First-principles data

We ran r²SCAN on LaNi3 (space group R-3m) and found that its Im ε_inter at ħω = 0.5 eV is 32, its Im ε_inter at ħω = 0.75 eV is 35, its Im ε_inter at ħω = 1 eV is 29, its Im ε_inter at ħω = 1.25 eV is 21, its Im ε_inter at ħω = 1.5 eV is 21 and its Im ε_inter at ħω = 2 eV is 17.
When Hf4Nb2Ga3C3 (space group C2/c) is calculated with r²SCAN, the resistivity–mean free path product along the worst axis is 31.4 ×10⁻¹⁶ Ω m².
We ran r²SCAN on La4CoAg2 (space group C2/m) and found that its C44 is 14.4 GPa, its C55 is 16.8 GPa, its C66 is 26.5 GPa, its C15 is -11.0 GPa, its C25 is -0.9 GPa and its C35 is -3.6 GPa.
We ran HSE on Sr3Sc2O6 (space group I4/mmm) and found that its theoretical E_gap is 4.04 eV.
We ran r²SCAN on Sr8PdAg2 (space group C2/m) and found that its ΔHf is -0.21 eV atom⁻¹.
When SrPtIn (space group Pnma) is calculated with r²SCAN, the G is 27.5 GPa, the tensile modulus is 73.1 GPa, the lateral contraction ratio ν is 0.33, the density is 8.98 g/cm³, the hydrostatic bulk modulus is 70.4 GPa and the universal anisotropic index is 0.40.
When AgMnTe4 (space group C2/m) is calculated with r²SCAN+rVV10, the volume per atom is 27.3 A^3/atom.
We ran r²SCAN on Sr3LaAl3TaO12 (space group Amm2) and found that its total spin moment (SOC included) is 0.98 μB per formula unit.
When Sr4Pd5P5 (space group Cmcm) is calculated with r²SCAN, the absorptive part ε2 of the interband dielectric function averaged from 800 to 2500 nm is 18.
When calcite-type ScBO3 (temperature: 300) is calculated with r²SCAN, the κL along the highest-κ direction at 300 K (r2SCAN, BTE) is 18.34 W/m-K, the average lattice thermal conductivity κL at 300 K without isotope scattering (Boltzmann transport equation, r2SCAN) is 18.13 W/m-K, the relative weight of four-phonon processes in the scattering of heat-conducting phonons at 300 K (r2SCAN Boltzmann transport) is 4.7 %, the cutoff MFP giving half of the total lattice thermal conductivity at 300 K by the BTE with the r2SCAN meta-GGA is 33.0 nm, the aa component of the lattice thermal conductivity tensor at 300 K (BTE with r2SCAN force constants) is 18.34 W/m-K and the component of the lattice thermal conductivity tensor along b at 300 K (DFT-r2SCAN, BTE) is 18.34 W/m-K. In the lab, ScBO3 (R-3c) shows a thermal conductivity of 23 W/(m K) (along c, 300 K, absolute steady-state longitudinal heat flow).
When Ti2CrNiIr2Al2 (space group P-4m2) is calculated with r²SCAN, the density is 9.75 g/cm³.
We ran r²SCAN on NiIr2Zn3 (space group Cmmm) and found that its theoretical E_gap is 0.00 eV.
When a random mixed crystal of MgZnSe (Mg content 62.5%) (space group P6_3mc) is calculated with r²SCAN+rVV10, the ΔHf is -1.21 eV atom⁻¹.
We ran r²SCAN on ZrZn8 (space group I4/mmm) and found that its wavelength of the dip in reflectivity is 470 nm and its dip reflectance is 61 %.
When interstitial H in Zn5Te4S (space group Imm2) (under the most favorable growth conditions for the defect) is calculated with r²SCAN+rVV10 with HSE06 band edges, the defect formation energy at mid-gap is 1.83 eV.
When gamma2-Mn5Al8 (space group R3m) is calculated with r²SCAN, the square root of the per-axis mean-square displacement (MSD) of Mn at 0 K is 0.042 angstrom and the square root of the per-axis mean-square displacement (MSD) of Al at 0 K is 0.054 angstrom.